Compound; Space group; System; experimental value; Functional; Remark; Result
MgHgS2; R3m; -; -; r2SCAN; signs depend on the cell's orientation; "piezoelectric constant d15 3.1 pC/N; piezoelectric constant d22 9.8 pC/N; piezoelectric constant d31 4.3 pC/N; piezoelectric constant d33 -8.9 pC/N"
AlGa2P3; P3m1; at the lattice parameters of Ga2AlAs3; -; r2SCAN; -; calculated energy gap 1.46 eV
grossite (CA2); -; -; static permittivity 8.45 (powder, microwave dielectric measurement); r2SCAN; -; static εr 8.2
CaBe2Ge2-type Ni2CeAs2; -; -; -; r2SCAN; -; Fermi-level density of states 0.63 per eV per atom
AgTiB; R3m; -; -; r2SCAN; -; "optical dielectric constant (real part, 633 nm) -8.1; imaginary permittivity ε″ at 633 nm 14"
EuZnGeS4; Fddd; -; volume 23.04 Å³/atom (296 K, diffraction); revPBE+D3; -; average volume per atom 21.5 A^3/atom
BaBi2F8; C2/m; (100) surface, ending in 2 F over F; -; r2SCAN; -; out-of-plane displacement of outer fluorine atoms (positive away from the slab centre) -0.13 angstrom
ZnRh6Ni8; P-1; -; -; r2SCAN; -; ΔHf -0.03 eV atom⁻¹
Y3InO; P1; -; -; r2SCAN+rVV10; -; "shear elastic modulus 30.2 GPa; Young's modulus 77.2 GPa; Poisson's ratio 0.28; density 5.26 g cm⁻³; bulk modulus −V(∂P/∂V) 55.4 GPa; universal elastic anisotropy index 0.73"
PbSn3S3Se; Pmmm; -; -; PBEsol; -; calculated energy gap 0.00 eV
CdBeTe2; Pmn21; -; -; r2SCAN and r2SCAN+rVV10; -; "electronic part of the relative permittivity (εel) 7.35; ionic dielectric constant 2.47; refraction index 2.71; double refraction 0.118; below-gap reflectance 0.212; optical polarizability 18.1 Å³ per formula unit"
CuZn2SnSe4; I-42m; -; -; r2SCAN+rVV10; -; "EFG Vzz (Cu) -0.48 ×10²¹ V/m²; η of the EFG at Cu 0.00; Cu quadrupolar coupling constant CQ (absolute value) 2.54 MHz; Cu NQR frequency ν_NQR (highest line) 1.27 MHz; EFG Vzz (Zn) 0.95 ×10²¹ V/m²; η of the EFG at Zn 0.00"